First-principles data

Sr$_3$In$_2$As$_4$ in Pnnm
functional: r2SCAN+rVV10
vibrational entropy (50 K): 48.6 J/(mol K)
vibrational entropy (100 K): 140.4 J/(mol K)
vibrational entropy (200 K): 273.6 J/(mol K)
vibrational entropy (298 K): 358.2 J/(mol K)
vibrational entropy (600 K): 512.1 J/(mol K)
vibrational entropy (1000 K): 626.4 J/(mol K)

Au3In2 with Pt on 5 of 12 Au sites and Al on 2 of 8 In sites
functional: r²SCAN
remark: it fails the test of stability
volume change on forming from the elements: 0.49 %
heat of formation: -0.4190 eV/atom
energy above competing phases: 0.0766 eV/atom

B2 zirconium cobalt (ZrCo) in Pm$\bar{3}$m, (110) face, 6.7 Å slab
functional: PBEsol+DMFT
remark: not the ground state
electronic heat capacity coefficient γ: 5.152 mJ/(mol K²)

Cr3Si-type V$_3$Ge
functional: PBEsol+DMFT
electronic heat capacity coefficient γ: 24.212 mJ/(mol K²)
lab value: Sommerfeld coefficient 32.32 mJ/(mol K²) (by relaxation calorimetry, on a polycrystal)

Zr5Ga3 in P63/mcm
functional: r²SCAN
energy above hull: 4 meV/atom
cohesive energy: 5.20 eV/atom
states at Fermi level: 0.63 per eV per atom
unenhanced Sommerfeld coefficient: 11.92 mJ/(mol K²)
density: 6.76 g/cm³

YFe$_2$Ge$_2$ in I4/mmm, +1.5% (001) biaxial strain
functional: PBEsol+DMFT
electronic heat capacity coefficient γ: 17.540 mJ/(mol K²)
lab value: unstrained YFe2Ge2 (I4/mmm): Sommerfeld coefficient 100 mJ/(mol K²) (roughly)

Zr$_4$CoPt in I422
functional: r²SCAN
energy above hull: 42 meV/atom
cohesive energy: 6.01 eV/atom
states at Fermi level: 1.10 per eV per atom
unenhanced Sommerfeld coefficient: 15.60 mJ/(mol K²)
density: 8.81 g/cm³
formation energy with spin-orbit coupling: -0.488 eV/atom

MnPd$_{15}$Sn$_4$ in P4/mmm
functional: r²SCAN
energy above hull: 9 meV/atom
cohesive energy: 4.35 eV/atom
states at Fermi level: 0.43 per eV per atom
unenhanced Sommerfeld coefficient: 20.2 mJ/(mol K²)
density: 11.17 g/cm³
formation energy with spin-orbit coupling: -0.459 eV/atom

Ir$_2$PdAl$_3$ in P4/mmm
functional: r²SCAN
energy above hull: 14 meV/atom
cohesive energy: 5.84 eV/atom
states at Fermi level: 0.17 per eV per atom
unenhanced Sommerfeld coefficient: 2.40 mJ/(mol K²)
density: 11.53 g/cm³
formation energy with spin-orbit coupling: -0.964 eV/atom

Hf$_2$S (dihafnium sulfide) in P6$_3$/mmc
functional: r²SCAN
specific heat at 300 K: 0.182 J/(g K)
electrons part of heat capacity: 0.9 J/(mol K)

TiFeAl$_2$ in F$\bar{4}$3m
functional: r²SCAN
vibrational entropy (100 K): 21.6 J/(mol K)
vibrational entropy (200 K): 62.0 J/(mol K)
vibrational entropy (298 K): 94.8 J/(mol K)
vibrational entropy (600 K): 159.2 J/(mol K)
vibrational entropy (1000 K): 209.2 J/(mol K)

Hf$_2$Pd$_9$In in P4/mmm
functional: r²SCAN
energy above hull: 0.0 meV/atom
cohesive energy: 5.12 eV/atom
states at Fermi level: 0.20 per eV per atom
unenhanced Sommerfeld coefficient: 5.6 mJ/(mol K²)
density: 12.48 g/cm³
formation energy with spin-orbit coupling: -0.778 eV/atom